DFT results

1. SnCeRb2S4 [P2/m, #10], 119Sn Mössbauer effect: r²SCAN+rVV10 Sn isomer shift relative to CaSnO3 or SnO2 3.75 mm/s, nuclear quadrupole splitting of Sn -0.11 mm/s, Vzz(Sn) 1.25 ×10²¹ V/m², electric field gradient asymmetry η at the tin nucleus 0.68
2. Al2Co4MoHf [P4/mmm, #123]: r²SCAN net magnetization 0.50 Bohr magnetons per atom
3. BeMgSi2As4 [I-4, #82], temp. 300 K: r²SCAN median mean free path of heat-carrying phonons 200 nm, median group velocity of heat-carrying phonons 2.8 km s⁻¹, κ-weighted median phonon relaxation time 61 ps
4. FeMgP [P4/nmm, #129]: r²SCAN 400–700 nm absorption cross section per volume of a sphere in water in the small-particle limit 11 μm²/μm³, 700–1350 nm absorption cross section per volume of a sphere in water in the small-particle limit 2.5 μm²/μm³
5. Li2CN2 [R-3m, #166]: PET-MAD-S 1.6 (machine-learned potential) average volume per atom 10.6 Å³/atom; vs lab value: Li2CN2 (I4/mmm): volume = 11.78 Å³/atom (diffraction)
6. CoYC2 [Cc, #9]: r²SCAN net magnetization 0.00 Bohr magnetons per atom
7. IrBa4O6 [R-3c, #167]: r²SCAN specific heat (300 K) 0.291 J/(g K)
8. Fe2ZrSi2 [I4/mmm, #139], double counting: fixed, bands: r2scan, kelvin: 600: r²SCAN+DMFT at 600 K with a fixed double counting, paramagnetic charge gap of the paramagnetic DMFT solution 0.0 eV, max. long-lived local moment mz (DMFT, PM phase) 1.14 μ_B, maximum instantaneous local moment along a single axis (DMFT) 1.98 μ_B
9. Ba2YbAmO6 [C2/m]: r²SCAN mean Bader atomic volume of barium 23.4 Å3, mean Bader atomic volume of ytterbium 11.9 Å3, mean Bader atomic volume of americium 14.1 Å3, mean Bader atomic volume of oxygen 14.3 Å3
10. Pt4Ru5 [I4/mmm, #139]: PBEsol average volume per atom 14.0 Å³/atom
11. GaAlS3 [Cmc21]: HSE06 electronic part of the relative permittivity (εel) 5.42, refractive index 2.33, birefringence 0.335, below-bandgap Fresnel reflectance 0.159, clamped-ion polarisability 13.9 Å³ per formula unit
12. AlPd2La6 [Immm, #71]: r²SCAN Al 3p PDOS per atom integrated over occupied states 2.1, normalized first moment of the occupied Al 3p projected density of states about EF -1.43 eV
13. Ba6Si2O [P21/c, #14]: r²SCAN distance to the convex hull 63 meV atom⁻¹, atomization energy per atom 3.58 eV/atom, mass per unit volume 4.39 g/cm³
14. Al4Ag2Y3 [C2/m, #12]: r²SCAN heat of formation -0.49 eV/atom
15. BiBaO3 [Imma, #74]: r²SCAN VLT (10 nm film) 91 %, spectral width of the hyperbolic regime 0.06 eV, average interband ε₂ between 800 and 2500 nm 0.04
16. β-InSe, temp. 600 K: r²SCAN+rVV10 a-axis phonon thermal conductivity κph 5.0 W/(m K), b-direction phonon thermal conductivity kph 5.0 W/(m K), lattice thermal conductivity κl in the c direction 0.79 W/(m K)